Crystal & Space group & expt. & Functional & Result \\
\hline
AgCoF₆ & #2 & - & r2SCAN+U+rVV10 & Neel temperature 18 K; mean field temperature 25 K; Curie Weiss temperature 0.51 K; magnon bandwidth 5.5 meV; fastest magnon speed 1.9 km/s \\
nickel hexathiohypodiphosphate (NiPS₃) & #148 & NiPS3 (C2/m): Curie-Weiss temperature = -712 K; NiPS3 (monoclinic, C2/m): Néel temperature = 155 K (bulk, approximate) & r2SCAN & Neel temperature 113 K; mean field temperature 219 K; Curie Weiss temperature -147 K; fastest magnon speed 41 km/s \\
Cd₂CrGa₃O₈ & #166 & - & r2SCAN+U & Neel temperature 3.2 K; mean field temperature 5.3 K; Curie Weiss temperature -8.6 K; magnon bandwidth 1.2 meV; fastest magnon speed 0.91 km/s; slowest magnon speed 0.24 km/s \\
manganese(II) selenite (MnSeO₃) & #62 & Néel temperature = 51 K (orthorhombic, distorted perovskite type, also weak ferromagnetism below TN), Curie-Weiss temperature = -80 K (orthorhombic, distorted perovskite type) & r2SCAN+U & Neel temperature 39 K; mean field temperature 53 K; Curie Weiss temperature -54 K; magnon bandwidth 5.6 meV; fastest magnon speed 2.1 km/s \\
CoTeO3 & Pnma & Néel temperature = 78 K (from the magnetic susceptibility) & r2SCAN+U & Neel temperature 28 K; mean field temperature 44 K; Curie Weiss temperature -44 K; magnon bandwidth 8.0 meV; fastest magnon speed 3.3 km/s; slowest magnon speed 1.3 km/s \\
CuGaLaO₅Sr & #9 & - & r2SCAN & Neel temperature 213 K; mean field temperature 410 K; Curie Weiss temperature -262 K; magnon bandwidth 437 meV; fastest magnon speed 150 km/s; slowest magnon speed 14 km/s \\
GeNV₂ & #166 & - & r2SCAN & Neel temperature 791 K; mean field temperature 1050 K; Curie Weiss temperature -594 K; magnon bandwidth 423 meV; fastest magnon speed 140 km/s; slowest magnon speed 72 km/s \\
Cl₈H₂NaRu & #12 & - & r2SCAN+rVV10 & Neel temperature 39 K; mean field temperature 74 K; Curie Weiss temperature -91 K; magnon bandwidth 14 meV; fastest magnon speed 10 km/s; slowest magnon speed 2.2 km/s \\